Simulation summary

crystal; symmetry; case; measured; functional; remark; volume [Å³/atom]
CaClI; C2/m, no. 12; -; -; PBEsol+D3; -; 32.1
K18BiP5; P-6m2; -; -; r²SCAN+rVV10; -; 35.9
UNiSb2; P4/nmm; -; -; r2SCAN; -; 22.4
Ti3VFe4Sb4; P-43m, no. 215; -; -; r2SCAN; -; 17.7
InAlP2; P3m1, no. 156; -; -; PBEsol; -; 22.8
Zr4Ti4CuAg3; I4mm, no. 107; -; -; EAM (force field); doubtful: it relaxed to a cell whose proportions differ from the given one's by over 8%; 18.8
VHfCN; R3m, no. 160; uniaxial strain ∥ [1-100]: -1.5%; -; r2SCAN; -; 10.3
CaZnSn; P63mc, no. 186; -; volume 23.86 Å³/atom (diffraction); r2SCAN; -; 23.6
Sc3Al2N5; R-3m, no. 166; under biaxial strain of +1% in the (0001) plane; -; CHGNet 0.3.0+D3(BJ) (machine-learned potential); -; 10.1
Li2HfNbIrPtGa2; R3m, no. 160; -; -; r2SCAN; -; 14.9
CsPuO2(CO3); P63/mmc, no. 194; -; -; r2SCAN; -; 17.0
AlTa2Te4; P21/c, no. 14; -; -; r²SCAN+rVV10; -; 26.4